Simulation summary

CuAlSe2 in P-4m2, on the lattice of CuAlS2 by DFT-HSE06 -> theoretical band gap 2.35 eV; vs observed: unstrained CuAlSe2 (I-42d): band gap = 2.67 eV (295 K)
Sr2CaWN4 in Pmn21 by r2SCAN shifted to the HSE06 gap -> lowest photon energy with direct absorption coefficient α_dir ≥ 1 μm⁻¹ 3.53 eV, theoretical absorption onset relative to the band gap 0.41 eV, lowest photon energy with direct absorption coefficient α_dir ≥ 10 μm⁻¹ 3.99 eV, α_direct at λ = 589 nm 0.00 per μm, ideal solar cell efficiency for a 0.5 μm thick absorber with direct absorption only 1.1 %
TmNi4Au in F-43m by DFT-r2SCAN -> mean Tm Bader volume 13.0 Å³, mean Ni Bader volume 12.1 Å³, mean Au Bader volume 19.5 Å³
AlAuS2 in Pccm, No. 49 by r2SCAN+rVV10 -> c-axis hole mass mh,c 0.13 m₀, mh* along b 0.79 m₀, hole effective mass along the a axis 2.6 m₀